| Element | First ionization energy (kJ/mol) |
|---|---|
| terbium (Tb) | 566 |
| vanadium (V) | 651 |
| tin (Sn) | 709 |
| radium (Ra) | 509 |
| Cm | 578 |
| Lr | 479 |